DFT results

C6H3I2NSe3 (P-1)
functional: HSE06+D3(BJ)
calculated smallest direct gap: 0.736 eV

RhLi2CsCl6 (R-3)
functional: DD-RSH-CAM
calculated smallest direct gap: 6.487 eV

ordered In0.25Al0.75P0.75As0.25 (P3m1)
functional: hybrid DFT (HSE06)
calculated smallest direct gap: 2.383 eV

B7NAs6 (R3)
functional: HISS
calculated smallest direct gap: 3.634 eV

Ca2SiO4 (C2/c)
functional: hybrid DFT (HSE06)
calculated smallest direct gap: 6.356 eV

MgO (Fm-3m), +2.25% [111] uniaxial strain, lateral dimensions fixed
functional: hybrid DFT (HSE06)
calculated smallest direct gap: 6.324 eV
experiment: unstrained MgO (Fm-3m): band gap 7.8 eV (direct)

MgCdZnO3 (R3m)
functional: HSEsol
calculated smallest direct gap: 2.002 eV
hole mass (harmonic mean over directions): 0.988 m_e
shear modulus (Hill average): 32.87 GPa
Young's modulus (Hill average): 90.87 GPa
elastic constant C11: 174.1 GPa
elastic constant C12: 101.0 GPa

CdCN2 (I-42d), under biaxial strain of +1.5% in the (100) plane, other dimensions fixed
functional: AM05
calculated smallest direct gap: 2.804 eV

Cs2TiSe3 (Cmcm), +2% biaxial strain in the (010) plane
functional: AM05
calculated smallest direct gap: 1.058 eV

Zn2Cd5Se2Te5 (R3m)
functional: hybrid DFT (HSE06)
calculated smallest direct gap: 1.066 eV

ordered Mg0.5Zn0.5Se (Pmc21)
functional: HSEsol
calculated smallest direct gap: 2.783 eV
hole mass (harmonic mean over directions): 0.427 m_e

IrTiO4 (I41md), (110) facet, slab thickness = 9.3 Å
functional: hybrid DFT (HSE06)
calculated smallest direct gap: 0.492 eV

CSe2 (Cmce)
functional: evGW@r2SCAN
calculated smallest direct gap: 5.373 eV

CaSrSbI (R3m)
functional: HSE12s
calculated smallest direct gap: 2.061 eV

NaLiSe (R-3m)
functional: SCAN0
calculated smallest direct gap: 4.729 eV

Mo3S2SeTe3 (Cm), at a pressure of 6 GPa
functional: rVV10
calculated smallest direct gap: 0.796 eV

Cs2CdZnF6 (Fm-3m)
functional: optB88-vdW
calculated smallest direct gap: 3.611 eV

beta′-MoO3, +2.25% shear deformation between [010] and [001]
functional: vdW-DF2
calculated smallest direct gap: 1.738 eV
experiment: MoO3 (orthorhombic alpha-MoO3, Pnma): smallest direct gap 3.2 eV (nanostructure, diffuse reflectance spectroscopy)

BeAgAuGeS4 (I-4)
functional: GW (G0W0 from r2SCAN)
calculated smallest direct gap: 1.541 eV

AgRbSiF6 (P312)
functional: PBEsol+D3(BJ)
calculated smallest direct gap: 3.217 eV

ZnAlPO (Pca21)
functional: AK13
calculated smallest direct gap: 2.649 eV

Sr3SeTe2 (P-3m1)
functional: WC
calculated smallest direct gap: 2.649 eV

Zn4Cd2Se4STe (P1), lattice parameters set to Mg2Zn4Se4STe values
functional: hybrid DFT (HSE06)
calculated smallest direct gap: 2.274 eV

NiAs-type BaO (P63/mmc)
functional: sX-LDA
calculated smallest direct gap: 3.559 eV
experiment: BaO (NaCl type, Fm-3m): smallest direct gap 3.98 eV (single crystal, 2 K, direct gap at X point)

ScY3Ca2O8 (Cm)
functional: hybrid DFT (HSE06)
calculated smallest direct gap: 4.773 eV

HfBa2OS3 (Immm), under biaxial strain of -0.5% in the (001) plane
functional: DFT-PBEsol
calculated smallest direct gap: 1.564 eV

GaInO3 II, uniaxially strained by -2.25% along [11-20]
functional: mTASK
calculated smallest direct gap: 3.574 eV
experiment: unstrained GaInO3 (β-Ga2O3 type, C2/m): band gap 3.3 eV (approximate)

ordered In0.1Ga0.1Al0.8As0.4P0.6 (Pm)
functional: WC
calculated smallest direct gap: 1.270 eV

Al2TeSe4 (I4/m), under biaxial strain of -1% in the (001) plane
functional: hybrid DFT (HSE06)
calculated smallest direct gap: 2.639 eV

ZrKCs2OH5 (I4mm), uniaxially strained by -0.5% along [100]
functional: hybrid DFT (HSE06)
calculated smallest direct gap: 3.751 eV

ordered Cs1.5K0.5Mo0.5W0.5O4 (P3m1)
functional: DFT (r2SCAN)
calculated smallest direct gap: 5.148 eV

Li2TlAsS4 (I-42m), +1.5% biaxial strain in the (100) plane, other dimensions held
functional: DFT-PBEsol
calculated smallest direct gap: 1.401 eV